First-principles data

- In₂AlP₂As (space group I-4m2, tetragonal), keeping the Ga₂AlP₂As lattice: DFT-r2SCAN mean nearest-neighbor separation 2.364 Å, ⟨d_NN⟩ (In site, 4-fold coordination) 2.455 Å
- Ni₉Te₂S₄ (space group P321, trigonal): derived from a Pourbaix diagram (r2SCAN, with tabulated energies of ions and oxides) largest thermodynamic driving force for aqueous decomposition at pH 14 over the −0.2 to 0.2 V potential window, normalized per Ni atom 0.27 eV
- MoNiCu (space group P-6m2): DFT-r2SCAN ΔH_f 0.06 eV per atom
- Ba₂PaVO₆ (space group Fm-3m, cubic): DFT-r2SCAN n-type DOS effective mass 3.3 m0, 300 K effective density of conduction-band states N_C 1.5e+20 per cm³, energy difference from the first conduction band to the next with the same spin 0.85 eV, hole effective mass m_h* 43 m0, hole density-of-states effective mass 32 m0, VB effective density of states at room temperature 4.6e+21 per cm³
- Cs₂PdS₂ (space group Cmc2₁, orthorhombic), under biaxial strain of -2.4% in the (100) plane: GW (G0W0@PBE) theoretical direct band gap 2.429 eV
- MgZnSSe (space group R3m), at 1 GPa: DFT-r2SCAN volume change -1.561 %
- HfPdAgIn (space group F-43m, cubic): DFT-HSE06 lowest Γ-point phonon frequency excluding acoustic modes (imaginary reported as negative) 101.3 cm⁻¹
- MgCdSeS (space group R3m): r2SCAN+rVV10 shifted to the HSE06 gap refractive index n (λ → ∞) 2.22, clamped-ion dielectric permittivity ε(∞) 4.93, refractive index at 589 nm 2.36, zero-frequency electronic birefringence Δn(0) 0.000, birefringence Δn at 589 nm 0.039, direct absorption onset at α = 1 μm⁻¹ 2.38 eV